Crystal	Symmetry	System	Theory	Remark	Result	observed
orthorhombic AlLaBaO4	P2_12_12_1	-	r2SCAN	signs depend on the cell's orientation	electrons' part of the Pockels coefficient (r63) 0.26 pm/V; electrons' part of the Pockels coefficient (r52) 0.26 pm/V; electrons' part of the Pockels coefficient (r41) 0.25 pm/V	-
triclinic Pt4Ni7	P-1	-	r2SCAN	-	magnetisation 0.60 T; spin polarisation at Fermi level -64 %	-
tetragonal lithium scandate	I4_1/amd	Mg on the Sc site (MgSc)	r2SCAN with HSE06 band edges	further charges may be stable	unpaired electrons (charge 0) 1; unpaired electrons (charge -1) 0.00	-
MnRh4Ga3	R-3m	-	r2SCAN	-	volume 13.6 Å³/atom	-
tetragonal Au2AgO4	I4_1/a	-	r2SCAN	-	electron mass (in the ab plane) 3.3 m_e; electron mass (along c) 8.8 m_e	-
Li7MnN4	P42/nmc	-	r2SCAN shifted to the HSE06 gap	-	refractive index at 589 nm (across c) 2.51; refractive index at 589 nm (along c) 2.36	-
cubic gallium arsenide	-	pair made of a Ga antisite on the As site and Sn on the Ga site (GaAs–SnGa)	HSE06	Ga_As–Sn_Ga(-1) can rearrange into a lower defect	binding energy (positive if they attract) (Ga_As(-2) + Sn_Ga(+1) → Ga_As–Sn_Ga(-1)) 1.11 eV	-
hexagonal GaZn15	P-6m2	-	r2SCAN	-	permittivity at 633 nm (ε1) -19; permittivity at 633 nm (ε2) 59	-
alpha-BiB3O6	C2	electrons	r2SCAN with spin–orbit coupling	-	Seebeck coefficient at 300 K (doping 1e+18 per cm³) -546 μV/K; Seebeck coefficient at 300 K (doping 1e+19 per cm³) -349 μV/K; Seebeck coefficient at 300 K (doping 1e+20 per cm³) -163 μV/K; Seebeck coefficient at 300 K (doping 1e+21 per cm³) -58 μV/K	-
Mg3HfIn4	I4/mmm	-	r2SCAN	-	volume 21.9 Å³/atom	-
rhombohedral Ru2Ba3O9	R-3c	-	r2SCAN	-	mean phonon frequency 292 cm-1; Debye temperature of the mean phonon frequency 560 K; widest phonon gap 58 cm-1; zero point energy 54.3 meV/atom; isochoric specific heat at 298 K 0.378 J/(g K)	-
BaMg3In3	Pmmn	-	r2SCAN	-	elastic constant (C44) 20.2 GPa; elastic constant (C55) 21.9 GPa; elastic constant (C66) 38.7 GPa	-
trigonal TlSb3F18	P-3	-	r2SCAN+rVV10	-	electron mass (in the ab plane) 1.1 m_e; electron mass (along c) 1.4 m_e	-
rhombohedral ordered Sn0.8Ge0.2S	R-3m	-	PBEsol	-	volume 22.7 Å³/atom	-
Sn_Si substitutional impurity at the CoSi2(001)∥Si(001) interface, half-monolayer Co structure	-	areal density 1.69 × 10¹⁴ cm⁻²	r2SCAN	the contact is strongly strained; an idealized interface; this method failed its lab check	segregation energy (from the interior of Si) -0.33 eV; segregation energy (from the interior of CoSi2) -1.23 eV; partition energy (inside CoSi2 less inside Si) 0.90 eV	-
hexagonal AlHf4C2N	P6_3/mmc	-	r2SCAN	-	interband ε2 (3 eV) 13; interband ε2 (5 eV) 8.2	-
Rb4CaY2HfO8	Cmce	(001) surface	r2SCAN+rVV10	-	surface semilocal ionisation energy 1.47 eV; surface semilocal electron affinity -2.65 eV	-
FeGa6Sn2	Amm2	-	r2SCAN	-	largest atomic moment 1.73 μB; magnetisation 0.00 T; size of the spin polarisation at Fermi level 0.00 %; lead of parallel spins over the best other order -30 meV per magnetic atom	-
trigonal ordered ZrS1.5Te0.5	P3m1	-	HSE06+D3(BJ)	-	density of states within about 0.2 eV of the Fermi level 0.167 states/eV per atom; shear modulus (Hill average) 28.92 GPa; Young's modulus (Hill average) 70.46 GPa; elastic constant C11 120.6 GPa; elastic constant C12 23.61 GPa; elastic constant C13 13.46 GPa	-
monoclinic Sn5Se7	C2/m	-	r2SCAN with spin–orbit coupling	The undoped crystal's own electrons and holes change the coefficient by 10 μV/K or more up to 10²⁰ per cm³ at 300 K, up to 10²¹ at 600 K and up to 10²¹ at 900 K, and the second set's often at heavier doping and lower temperature too. Those values, of which some even have their sign reversed, hang on the overlap, and on giving electrons and holes the same relaxation time. r2SCAN can close a real gap. HSE06 gives these bands no gap	undoped Seebeck coefficient (300 K) -6 μV/K; undoped Seebeck coefficient (600 K) 0 μV/K	-
monoclinic chromium(III) chloride	C2/m	-	PBEsol	-	energy of formation -1.18 eV/atom	formation enthalpy = -560 kJ/mol (monoclinic)
tetragonal PdNdSb2	P4/nmm	-	r2SCAN	-	volume 24.9 Å³/atom	volume = 23.91 Å³/atom (diffraction)
amorphous InGaZnO4	-	interstitial C	HSE06	this method failed its lab check; a learned potential made the glass; often metastable; the carrier often lies away from the defect	standard deviation over sites of the transition level above valence band (0/-2) 0.22 eV	-
monoclinic In2GaAs2Bi	Cm	-	PET-OMAD-S (machine-learned potential)	-	energy of formation -0.10 eV/atom	-